Computed values

BaScGa in P4/nmm, tetragonal was studied in r²SCAN, where its bulk elastic modulus equals 35 GPa.
Y3ZrO in Pm-3m, cubic was studied in r²SCAN, where its bulk elastic modulus equals 77 GPa.
Within r²SCAN+rVV10, C11H15N5S in P-1, triclinic is found to have a bulk elastic modulus of 15 GPa.
Within r²SCAN+rVV10, La6SiP2S3 in C2/m, monoclinic is found to have a bulk elastic modulus of 77 GPa.
Ag2PdP2O7 in C2/c, monoclinic was studied in r²SCAN, where its bulk elastic modulus equals 64 GPa.
Within r²SCAN, Dy4B6O15 in C2/c, monoclinic is found to have a bulk elastic modulus of 172 GPa.
Within r²SCAN, Ba6RhPtAu2 in R3, rhombohedral is found to have a bulk elastic modulus of 25 GPa.
Within r²SCAN, terbium tetraboride in P4/mbm, tetragonal is found to have a bulk elastic modulus of 186 GPa. In experiments on it, the bulk modulus is 176.1 GPa (powder, 295 K, diamond-cell XRD to 10 GPa).
Within r²SCAN+rVV10, AlGeSe3 in P-31m, trigonal is found to have a bulk elastic modulus of 36 GPa.
Sc4Ru5Ga in P4/mmm, tetragonal was studied in r²SCAN, where its bulk elastic modulus equals 161 GPa.
Within r²SCAN, LaYPd5Ga2 in P4/mmm, tetragonal is found to have a bulk elastic modulus of 113 GPa.
Within GAM, RbTlSc2Te4 in P-6m2 is found to have a bulk elastic modulus of 27 GPa.
Al2GeS in I-42d, tetragonal was studied in r²SCAN, where its bulk elastic modulus equals 69 GPa.
WSb2O6 in Fmm2, orthorhombic was studied in r²SCAN+rVV10, where its bulk elastic modulus equals 65 GPa.
PdCu4Zn4 in I4/mmm, tetragonal was studied in r²SCAN, where its bulk elastic modulus equals 141 GPa.
ordered BeCdSe0.5Te1.5 in Fmm2, orthorhombic was studied in PBEsol, where its bulk elastic modulus equals 53 GPa.